Simulation summary

Ti6Al2O (P-3m1, no. 164), at p = 6 GPa
functional: DFT (LDA)
volume: 13.7 Å³/atom

La2GaAl2Ge (P-6m2, no. 187), +1% equibiaxial strain in (0001)
functional: DFT (r2SCAN)
volume: 24.4 Å³/atom

body-centered cubic Mo, ε_[110] = +0.5%, uniaxial
functional: spline MEAM (force field)
volume: 15.9 Å³/atom
expt.: unstrained Mo (Im-3m): volume 15.57 Å³/atom (diffraction)

AuVO3 (Imma, no. 74)
functional: DFT (r2SCAN)
volume: 16.8 Å³/atom

NaYOsH6 (F-43m), at 12 GPa
functional: DFT-PBEsol
volume: 8.3 Å³/atom

CsAgTeF6 (P1, no. 1)
functional: DFT (r2SCAN)
volume: 19.6 Å³/atom

La2Ge2Se (R-3m, no. 166)
functional: r²SCAN+rVV10
volume: 25.7 Å³/atom

Hg3S2Se (P-4m2, no. 115), 22% unlike-species pairs, P-4m2 ordering
functional: DFT-PBEsol
volume: 26.6 Å³/atom

Mn5B2P (I4/mcm)
functional: DFT (r2SCAN)
volume: 9.9 Å³/atom

Nb3S (Pm-3n)
functional: PET-OMAD-S (machine-learned potential)
volume: 15.7 Å³/atom

Sc4MgRh2Pd (R-3m, no. 166)
functional: DFT (r2SCAN)
volume: 18.0 Å³/atom

Mn5Te4 (I4/m)
functional: DFT-PBEsol
volume: 18.4 Å³/atom

GdCoTeO6 (P-31c, no. 163)
functional: r²SCAN+U
volume: 12.1 Å³/atom

KPbCu2Br6 (P1, no. 1)
functional: r²SCAN+rVV10
volume: 26.6 Å³/atom

SrAl2O4 (Ama2, no. 40)
functional: DFT (r2SCAN)
volume: 13.8 Å³/atom
expt.: SrAl2O4 (P21): volume 13.71 Å³/atom (diffraction)

ordered BaCaZnAs0.5P0.5Bi (Cm, no. 8), at p = 4.5 GPa
functional: hybrid DFT (HSE06)
volume: 27.0 Å³/atom

La2TiS5 (Pnma, no. 62)
functional: DFT (r2SCAN)
volume: 21.2 Å³/atom

SrPaMo2O8 (I-4)
functional: r²SCAN+U
volume: 13.2 Å³/atom

ZnIn2GeN4 (I-42m, no. 121)
functional: DFT (r2SCAN)
volume: 13.4 Å³/atom

BaPtCu (P-6m2, no. 187)
functional: DFT (r2SCAN)
volume: 24.7 Å³/atom

LaYBi2 (P4/mmm, no. 123)
functional: DFT-PBEsol
volume: 32.9 Å³/atom

MnCoPtNi (Pmmm, no. 47), -1.5% equibiaxial strain in (001)
functional: optB86b-vdW
volume: 11.9 Å³/atom

Ga6AlP6As (R3m), at 3 GPa
functional: DFT (r2SCAN)
volume: 20.0 Å³/atom

ordered Hf0.8Zr0.2C (I4/m, no. 87)
functional: DFT (r2SCAN)
volume: 12.6 Å³/atom